DFT results

CaZn2As2 (P-3m1, No. 164) (temperature: 300) was studied in self-consistent phonons (a learned potential corrected by r²SCAN, on DFT's structure as the potential relaxed it when warm), where its lowest static frequency in the superlattice at 300 K by SCPH in a potential corrected to r2SCAN equals 27 cm⁻¹, its static frequency of the softest mode that doubles the cell at 300 K by SCPH in a potential corrected to r2SCAN equals 43 cm⁻¹, its static frequency of the lowest optical mode at Γ at 300 K by SCPH in a potential corrected to r2SCAN equals 70 cm⁻¹, its anharmonicity σ at 300 K by SCPH in a potential corrected to r2SCAN equals 0.26, its volume at 300 K by SCPH in a potential corrected to r2SCAN equals 21.10 Å³ per atom and its vibrational free energy at 300 K by SCPH in a potential corrected to r2SCAN equals -29.5 meV per atom. When it is measured, the volume is 21.03 Å³/atom (diffraction).
BeMn(BO3)2 (R-3, No. 148) was studied in r²SCAN+U, where its shear modulus equals 107 GPa and its Young's modulus equals 272 GPa.
Within HSE06 under pressure (with r²SCAN's cells and pressures), Rb2NaLiTe2 (P-4m2, No. 115) is found to have a HSE06 gap's slope with the logarithm of the volume of -3.34 eV and a least direct HSE06 gap's slope with the logarithm of the volume of -3.55 eV.
Within r²SCAN, Ba15Be4O12Te7 (P-3m1, No. 164) is found to have a volume of 28.7 Å³/atom.
SrIn2 (P63/mmc, No. 194) was studied in r²SCAN+rVV10, from the Fermi surface, where its mean plasma frequency equals 1.59 eV.
An isolated sheet of Sn3S2Se4 (Cm, No. 8) (1L) was studied in DFT-LDA, where its cleavage energy equals 0.22 J/m2.
Co(VO)2(PO4)2·4H2O (I4/m, No. 87) was studied in r²SCAN+U (remark: the magnetic order is undecided), where its net moment equals 0.00 μB/atom.
Within r²SCAN, Mn2AlTi3O8 (R-3m) is found to have a largest atomic moment of 3.92 μB, a magnetisation of 0.54 T and a lead of parallel spins over the best other order of -66.9 meV per magnetic atom.